When CoZn3 [I4/mmm] is calculated with DFT (r2SCAN), the E_f is -0.03 eV atom⁻¹.
We ran DFT (r2SCAN) on ZrIrP [Pnma, No. 62] and found that its E_f is -1.26 eV atom⁻¹.
We ran DFT (r2SCAN) on pyrite-type SnO2 [Pa-3] and found that its E_f is -1.77 eV atom⁻¹. Experimentally, SnO2 (tetragonal, P42/mnm) has a formation enthalpy of -577.6 kJ/mol (298.15 K).
When RuIn3 [P42/mnm, No. 136] is calculated with rVV10, the E_f is -0.09 eV atom⁻¹.
When AgMgSe2 [P4/mmm, No. 123] is calculated with DFT (r2SCAN), the E_f is -0.76 eV atom⁻¹.
We ran DFT (r2SCAN) on CaNi2Si [P63/mmc, No. 194] and found that its E_f is -0.55 eV atom⁻¹.
We ran DFT (r2SCAN) on Ti2NbB6 [P6/mmm, No. 191] and found that its E_f is -1.01 eV atom⁻¹.
When SrMgSi [P42/mmc, No. 131] is calculated with DFT (PBEsol), the E_f is -0.10 eV atom⁻¹.
When MoNi2Al [P4/mmm, No. 123] is calculated with DFT (PBEsol), the E_f is -0.34 eV atom⁻¹.
When Cu2ZrSi [Cmcm, No. 63] is calculated with DFT (r2SCAN), the E_f is -0.45 eV atom⁻¹.
We ran hybrid DFT (HSE06) on Sc2PdAg [Fm-3m] (remark: doubtful: it includes the strain energy of another functional's geometry) and found that its E_f is -0.66 eV atom⁻¹.
When YSc3Al4Ge4 [Cm] is calculated with rev-vdW-DF2 (remark: doubtful: it includes the strain energy of another functional's geometry), the E_f is -0.62 eV atom⁻¹.
When ordered Rb1.5K0.5Se [P-4m2, No. 115] is calculated with DFT (PBEsol), the E_f is -1.06 eV atom⁻¹.
When Au2HgSiSeTe3 [P1, No. 1] is calculated with vdW-DF-cx (remark: doubtful: it includes the strain energy of another functional's geometry), the E_f is 0.10 eV atom⁻¹.
We ran DFT (r2SCAN) on ScZr6Ti2 [C2/c] and found that its E_f is 0.10 eV atom⁻¹.
When La2ScSb3 [C2/m, No. 12] is calculated with r²SCAN+rVV10, the E_f is -1.34 eV atom⁻¹.
We ran hybrid DFT (HSE06) on Cd2Zn2SeTe3 [Cm] (remark: doubtful: it includes the strain energy of another functional's geometry) and found that its E_f is -0.64 eV atom⁻¹.
When Fe3Pd [Fm-3m, No. 225] is calculated with DFT (r2SCAN), the E_f is 0.01 eV atom⁻¹.
When Ga6AsP4Sb [P1, No. 1] is calculated with DFT (r2SCAN), the E_f is -0.29 eV atom⁻¹.
When TaTe5 [Cmcm] is calculated with vdW-DF-cx, the E_f is -0.15 eV atom⁻¹.
When Mo8Rh4Al3Ni [I4/mmm, No. 139] is calculated with PET-OMat-S (machine-learned potential), the E_f is -0.14 eV atom⁻¹.
We ran r²SCAN+rVV10 on MgRhBi [Ima2, No. 46] and found that its E_f is -0.33 eV atom⁻¹.
When Zr2ZnSb3 [P-4m2, No. 115] is calculated with DFT (r2SCAN), the E_f is -0.60 eV atom⁻¹.
We ran DFT (r2SCAN) on CaRh4In3 [P4/mmm] and found that its E_f is -0.55 eV atom⁻¹.
We ran hybrid DFT (HSE06) on AgAlGeO4 [C2, No. 5] and found that its E_f is -1.91 eV atom⁻¹.
When Pt12Si5 [I4/m, No. 87] is calculated with DFT (r2SCAN), the E_f is -0.58 eV atom⁻¹.
We ran r²SCAN+rVV10 on LaSn2S4 [Cmcm, No. 63] and found that its E_f is -1.14 eV atom⁻¹.
When MgZn2S2Se [P3m1, No. 156] is calculated with PET-OMat-S (machine-learned potential), the E_f is -0.97 eV atom⁻¹.
When Ba2LuO3F [P4/nmm, No. 129] is calculated with DFT (PBEsol), the E_f is -3.24 eV atom⁻¹.
We ran hybrid DFT (HSE06) on KO4Cl [I-42m, No. 121] and found that its E_f is -0.69 eV atom⁻¹. Experimentally, KO4Cl (Pnma) has a formation enthalpy of -432.8 kJ/mol (298.15 K, evaluated thermochemical table).
We ran DFT (r2SCAN) on tetragonal Na3PS4 and found that its E_f is -1.06 eV atom⁻¹.
We ran DFT (r2SCAN) on Hf3Zn7Al2 [R-3m, No. 166] and found that its E_f is -0.25 eV atom⁻¹.